r²SCAN gives tetragonal Li2BaGeS4 (I-42m) an electron density-of-states effective mass of 0.46 m_e, a conduction band effective density of states Nc at 300 K of 7.7e+18 cm^-3, an E_CB2 − E_CB1 of 2.07 eV, an effective mass of holes of 1.1 m_e, a mdh* of 1.0 m_e and a 300 K effective density of valence-band states NV of 2.7e+19 cm^-3.

r²SCAN predicts that Li2MnSnS4 (Pc) (at 300 K) has a phononic part of the thermal conductivity for heat flow along the crystallographic a axis of 8.0 W/(m·K), a b-axis lattice thermal conductivity of 6.2 W/(m·K) and a κph ∥ c of 7.0 W/(m·K).

r²SCAN+rVV10 predicts that BaSr3Te4 (Pm-3m) has a shear elastic modulus of 21.8 GPa, a Young modulus of 54.2 GPa, a ν of 0.24, a density ρ of 4.88 g/cm³, a hydrostatic bulk modulus of 35.4 GPa and a universal anisotropy index A^U of 1.2.

r²SCAN predicts that CrMnCoGe (F-43m) has a cell volume per atom of 12.2 A^3/atom.

r²SCAN predicts that L12 ZrPt3 (Pm-3m) has a density ρ of 17.27 g/cm³, a mean nearest-neighbour (NN) spacing of 2.844 angstrom, an a-axis lattice constant of 4.022 angstrom and a ⟨d⟩ from the Zr site to its 12 NNs of 2.844 angstrom. In the lab, it shows a = 3.99 Å (diffraction).

r²SCAN gives orthorhombic MgZnPdO4 (Imma) a phonon free energy at 50 K of 72 meV per atom, a phonon free energy at 100 K of 71 meV per atom, a phonon free energy at 200 K of 65 meV per atom, a phonon free energy at 298 K of 51 meV per atom, a phonon free energy at 600 K of -24 meV per atom and a phonon free energy at 1000 K of -180 meV per atom.

r²SCAN gives tetragonal Zr2PdCu (P4/mmm) a principal component of the electric field gradient at the zirconium site of -1.66 ×10²¹ V/m², an electric field gradient asymmetry η at the zirconium nucleus of 0.84, an absolute value of the nuclear quadrupole coupling constant of zirconium of 7.06 MHz, a position of the highest-frequency peak in the zirconium NQR spectrum of 1.92 MHz, a principal component of the electric field gradient at the palladium site of 5.00 ×10²¹ V/m² and an electric field gradient asymmetry η at the palladium nucleus of 0.00.

r²SCAN gives tetragonal Mg2RuPt9 (P4/mmm) a bulk modulus B0 of 217 GPa.

GGA-PBEsol gives cubic uranium dialuminide (Fd-3m) (uniaxially strained by +1% along [001]) a density ρ of 8.730 g/cm³, a mean nearest-neighbour (NN) spacing of 2.844 angstrom, a smallest first-neighbour distance of aluminum of 2.688 angstrom, a longest Al–neighbour distance in the first coordination sphere of 2.703 angstrom and a mean transverse normal strain of -0.106 %. Experimentally, unstrained UAl2 (MgCu2 type, Fd-3m) has a density of 8.28 g/cm³ (X-ray diffraction).

r²SCAN+U gives monoclinic CsK2TiF6 (P21/c) an E_hull of 47 meV per atom and a density ρ of 3.30 g/cm³.

r²SCAN gives Fe2RhCu (P4/mmm) an unscreened Drude plasma frequency ħω_p of 6.00 eV, a plasmonic quality factor −ε1/ε2 at 633 nm of 0.40, a total solar absorptance of an opaque surface of 35 %, a luminous transmittance T_lum for a 10 nm thin film of 21 %, a width of the hyperbolic region of 0.00 eV and an average interband contribution to Im(ε) in the 800–2500 nm range of 30.

HSE predicts that monoclinic ScGa2AlN4 (P2/m) (remark: doubtful) has a directional harmonic mean hole mass ⟨1/mh*⟩⁻¹ of 0.571 m_e.

r²SCAN+rVV10 with HSE06 band edges gives La2Hf2O7 (110) [Fd-3m] with a Cu3NbS4 (110) [P-43m] overlayer a valence-band offset (Cu3NbS4 minus La2Hf2O7) of 2.23 eV and a conduction-band offset (Cu3NbS4 minus La2Hf2O7) of -1.10 eV.

r²SCAN+U gives monoclinic FeAu2F8 (P21/c) a total DOS at the Fermi energy calculated with SOC of 0.29 per eV per atom.

HSE predicts that orthorhombic calcium metastannate(100) surface (Pnma) (2 O termination above Ca, from the bulk band edges) has an E_vac − E_CBM of 3.82 eV.

r²SCAN+SOC predicts that tetragonal CuAlGeS4 (I-4) has a valence-band spin-splitting energy of 0.00 meV, a valence-band spin-splitting coefficient α of 0.05 eV Å and a CB spin splitting of 0.00 meV.